## Ra2Pt (Fm-3m), (331) surface
r2SCAN+rVV10 results
surface energy: 0.45 J m⁻²

## ZnO (F-43m), -2% uniaxial strain along [001]
PBEsol results
crystal density: 5.750 g/cm³
average nearest-neighbor distance ⟨dNN⟩: 1.969 Å
minimum first-shell coordination distance d_min of Zn: 1.969 Å
maximum distance from Zn to its first-shell neighbors: 1.969 Å
mean lateral strain ε_lat: 0.885 %
experiment: unstrained ZnO (zincite, P63mc): density = 5.66 g/cm³ (293 K)

## cubic KFeO3 (Fd-3m, cubic), transition: Curie
r2SCAN+U fit to orders results
TC^MFA (total-energy mapping): 211 K
Weiss temperature θ from a fit to spin-configuration energies: 211 K
magnon bandwidth W from a fit to the energies of magnetic configurations: 52 meV
spin stiffness D (fit to magnetic orderings): 82 meV Å²

## monoclinic KSc2InSe4 (P2/m, monoclinic)
r2SCAN+rVV10 results
volume per atom: 25.3 Å^3/atom

## monoclinic sodium dimolybdate (P2_1, monoclinic)
r2SCAN+rVV10 results
volume per atom: 12.5 Å^3/atom

## trigonal InGaAlN3 (P3m1, trigonal), -0.8% equibiaxial strain in (0001)
PBEsol on HSE06 bands+SOC results
orientation-averaged electron mobility at 300 K: 1105 cm² V⁻¹ s⁻¹
average electron mobility in the strained plane at 300 K: 1000 cm² V⁻¹ s⁻¹
μe,⊥(300 K) along the strain-plane normal: 1315 cm² V⁻¹ s⁻¹
isotropically averaged hole mobility (T = 300 K): 27.35 cm² V⁻¹ s⁻¹
300 K average hole mobility in the plane of the applied strain: 39.79 cm² V⁻¹ s⁻¹
hole mobility μ⊥ at 300 K (perpendicular to the strain plane): 2.473 cm² V⁻¹ s⁻¹

## Fe5Rh3O12 (P1)
r2SCAN results
crystal density: 6.29 g/cm³
ΔE vs. competing phases: 43 meV per atom
cohesive energy Ec: 5.03 eV per atom

## orthorhombic palladium monogermanide, (001) face, film thickness 9.3 Å
optB88-vdW results
density of states within about 0.2 eV of the Fermi energy: 0.492 states/eV per atom

## monoclinic NaClO4·H2O (C2/c, monoclinic)
r2SCAN+rVV10 results
calculated electronic band gap: 6.31 eV

## hexagonal scandium carbodiimide (P6_322, hexagonal)
r2SCAN results
ε(0): 11.3

## MoSe2 with 40% MoS2, doped with 10^20.7 cm⁻³ Ta, grown at 1100 °C with anion share 0.3 and 10^−4 bar of hydrogen, annealed at 675 °C
HSE06 defect energies in mass action results
remark: hydrogen from H2 or its compound with the anion, whichever gives it the lower chemical potential; in holes, at the solubility limit
log10 of the doping limit per cubic centimeter: 20.88

## KTaN2 (P4/nmm)
r2SCAN results
crystal density: 6.08 g/cm³
ΔE vs. competing phases: 103 meV per atom
cohesive energy Ec: 5.61 eV per atom

## rhombohedral TbMg7 (R-3m, rhombohedral)
PBE results
remark: 4f moments left out
net magnetic moment μ: 0.00 μB/atom

## rhombohedral lithium thioantimonite (R3c, rhombohedral)
r2SCAN+rVV10 results
net magnetic moment μ: 0.00 μB/atom

## tetragonal LuRu2Si2 (I4/mmm, tetragonal)
r2SCAN results
volume per atom: 16.1 Å^3/atom
experiment: volume = 16.11 Å³/atom (diffraction)

## rhombohedral bismuth cobaltite (R3, rhombohedral)
r2SCAN results
calculated smallest direct gap: 0.41 eV

## rutile rhenium dioxide
r2SCAN results
net magnetic moment μ: 0.00 μB/atom

## trigonal HgPb2P2 (P-3m1, trigonal)
r2SCAN with spin-orbit coupling results
band gap calculated with r2SCAN including spin-orbit coupling: 0.34 eV
r2SCAN topological gap: 0.00 eV

## GdAgTiO4 (Pnma)
r2SCAN+U results
remark: the magnetic order is undecided
maximum local moment m_max: 6.84 μB
volume magnetization μ0M: 0.00 T
energy advantage of parallel spin alignment over the best alternative arrangement: 0.0 meV per magnetic atom

## Si–Ge complex in GaN
HSE06 with charge correction, and PBE+U band edges corrected to HSE06 results
trap energy ET − EV: 1.486 eV
luminescence energy E_lum: 1.45 eV

## tetragonal NaGaSe2 (I-42d, tetragonal)
r2SCAN results
formation energy per atom: -1.02 eV per atom

## orthorhombic ordered PdGe0.5Si0.5 (Pmn2_1, orthorhombic), (100) face, film thickness 3.4 Å
PBE results
remark: doubtful
density of states within about 0.2 eV of the Fermi energy: 0.279 states/eV per atom

## Co9O10 (P-1)
r2SCAN+U results
volume per atom: 9.7 Å^3/atom

## hexagonal Ba3BPO7 (P6_3mc, hexagonal)
SevenNet-0 (machine-learned potential) results
formation energy per atom: -2.87 eV per atom

## tetragonal NaSi2BO6 (P4_32_12, tetragonal)
r2SCAN results
remark: without LO-TO splitting
highest phonon wavenumber at q = 0 (without LO–TO splitting): 1218 cm-1

## cubic zirconium carbide, +3% equibiaxial strain in (001)
r2SCAN results
volume per atom: 13.7 Å^3/atom
experiment: unstrained ZrC (Fm-3m): volume = 12.98 Å³/atom (298 K, diffraction)

## hexagonal Dy2CoAs2 (P6_3/mmc, hexagonal)
r2SCAN results
remark: 4f moments left out
maximum local moment m_max: 1.31 μB
volume magnetization μ0M: 0.00 T
absolute spin polarisation at the Fermi level: 0.0 %
energy advantage of parallel spin alignment over the best alternative arrangement: -61 meV per magnetic atom

## monoclinic ordered Zr0.5Ti0.5Se2 (P2/m, monoclinic), atomically thin sheet, 4 ML
PBE+D3(BJ) results
energy of cleavage: 0.55 J m⁻²

## hexagonal Ba5Al5Pb (P-6m2, hexagonal)
PBEsol with the coupling to phonons results
Sommerfeld constant γ: 13.31 mJ/(mol K²)

## fcc copper
EAM (force field) results
volume per atom: 11.8 Å^3/atom
experiment: volume = 11.83 Å³/atom (diffraction)

## Cs4BaAs2 (P42/mcm)
r2SCAN+rVV10 results
crystal density: 4.58 g/cm³
cohesive energy Ec: 2.33 eV per atom

## cubic MgPd2Ga (Fm-3m, cubic), (331) face
r2SCAN results
surface energy: 1.24 J m⁻²